DFT results

Ag2 B1 O4 Sc1 (space group I-4, #82), +1.2% shear strain between [100] and [001]
functional: r²SCAN
remark: without LO-TO splitting
highest Γ-point phonon frequency: 861 cm^-1

Cl9 Hg1 Mg2 Rb3 (space group P-3m1, #164)
functional: r2SCAN+rVV10 shifted to the HSE06 gap
photon energy at which the direct absorption coefficient reaches 1 μm⁻¹: 4.01 eV
calculated absorption onset energy minus bandgap: 0.49 eV
photon energy at which the direct absorption coefficient reaches 10 μm⁻¹: 4.85 eV
589 nm absorption coefficient due to k-conserving transitions: 0.00 per μm
photovoltaic efficiency limit of a 0.5 μm film from direct optical transitions: 0.1 %

Br2 Ce1 O1 (space group P6_3/mmc, #194)
functional: HSE06+D3
calculated min. direct gap: 2.13 eV
density: 5.88 g/cm^3
decomposition energy (negative if stable): 82 meV per atom

KUBS4 (space group P21/m)
functional: r²SCAN
size of the spin moment per uranium atom with spin-orbit interaction included: 1.82 Bohr magnetons
net spin moment μS from a spin-orbit calculation: 1.91 μB per formula unit

Cr3 In1 Se3 (space group P6_3/m, #176)
functional: r²SCAN
ΔE_hull: 90 meV per atom
crystal binding energy relative to isolated atoms: 3.45 eV/atom
density: 5.41 g/cm^3

Ge2 Sc6 Se1 Te3 (space group C2/m, #12)
functional: r²SCAN
average Bader volume per Sc atom: 12.0 Å^3
average Bader volume per Ge atom: 32.1 Å^3
average Bader volume per Te atom: 37.2 Å^3
average Bader volume per Se atom: 30.6 Å^3

MgZr3C2 (space group P63/mmc)
functional: r²SCAN
λ × mean-squared phonon energy from r2SCAN (SOC correction included, if any): 208 meV²
logarithmic average phonon frequency ω_log in r2SCAN, including any spin-orbit correction: 21.3 meV
Jd (clean limit): 0.00 MA/cm²

BaGa2O4 (space group Fd-3m)
functional: GGA-PBEsol
maximum zone-centre vibrational frequency of the computational cell: 682.1 cm^-1
Poisson's ratio (Voigt–Reuss–Hill average): 0.430

P2 Ru2 Sc1 (space group I4/mmm, #139)
functional: LDA
N(E) within ~0.2 eV of EF: 0.413 states/eV per atom

Mo3 Ta2 V2 (space group C2/m, #12)
functional: r²SCAN
imaginary dielectric function ε2 (interband only) at 3 eV: 21
imaginary dielectric function ε2 (interband only) at 5 eV: 16

C7H8O5 (space group C2/c, #15)
functional: r2SCAN+rVV10
DOS effective mass md* of the conduction band: 7.4 m₀
conduction band effective density of states Nc at room temperature: 5.1e+20 cm⁻³
ΔE to next CB: 0.00 eV
valence-band hole effective mass: 8.2 m₀
valence-band density-of-states effective mass: 7.2 m₀
Nv at room temperature: 4.8e+20 cm⁻³

Rh(111) on Sc2O3(110) (bixbyite structure)
functional: r2SCAN+rVV10
film–substrate separation: 1.85 Å

Ge1 S4 Zn2 (space group I-42m, #121)
functional: r²SCAN
S 3p-band center vs. VBM (occupied states): -2.29 eV

Ge2 Mg2 Sr1 (space group I4/mmm, #139)
functional: r²SCAN
imaginary dielectric function ε2 (interband only) at 0.5 eV: 12
imaginary dielectric function ε2 (interband only) at 0.75 eV: 7.3
imaginary dielectric function ε2 (interband only) at 1 eV: 7.6
imaginary dielectric function ε2 (interband only) at 1.25 eV: 8.5
imaginary dielectric function ε2 (interband only) at 1.5 eV: 16
imaginary dielectric function ε2 (interband only) at 2 eV: 17

Au1 Cl5 Cs6 (space group C2/m, #12)
functional: r2SCAN+rVV10
ΔE_hull: 53 meV per atom
crystal binding energy relative to isolated atoms: 3.21 eV/atom
density: 3.85 g/cm^3
formation enthalpy with spin-orbit coupling: -1.941 eV/atom

As1 La1 O1 Pt1 (space group P4/nmm, #129)
functional: r²SCAN
DOS at EF with SOC: 0.34 per eV per atom

Pn-3m Cu2O(111) on Fd-3m Mg2GeO4(111)
functional: r2SCAN+rVV10 with HSE06 band edges
barrier height for holes going from Cu2O to Mg2GeO4: 3.01 eV
barrier height for electrons going from Mg2GeO4 to Cu2O: -0.291 eV

As12 Fe4 Sn1 (space group Im-3, #204)
functional: r²SCAN
volume per atom: 17.2 A^3/atom

Al3 Si2 Y2 (space group C2/m, #12), -2.4% biaxial strain in the (100) plane
functional: GGA-PBEsol
volume per atom: 18.0 A^3/atom
expt.: unstrained Al3 Si2 Y2 (C2/m): volume 19.11 Å³/atom (293 K, diffraction)

fluorite-type nickel disilicide, indium incorporated on the nickel sublattice, 1 in 16
functional: r²SCAN
remark: doubtful
N(E) within ~0.4 eV of EF: 0.320 states/eV per atom

O7 Pu2 Ra2 (space group Imma, #74)
functional: r2SCAN+U
net spin moment μS from a spin-orbit calculation: 5.69 μB per formula unit

Ba2 Cr1 S4 (space group Pnma, #62)
functional: HSE06
E_form: -1.62 eV/atom

amorphous Ge34Sb11Se55
functional: a learned potential
density: 4.708 g/cm^3
number of atoms per unit volume: 34.778 atoms/nm³
mean number of nearest neighbours per atom: 2.864

Gd2Si2O7 (space group P21/c)
functional: r²SCAN
remark: without LO-TO splitting
highest Γ-point phonon frequency: 1030 cm^-1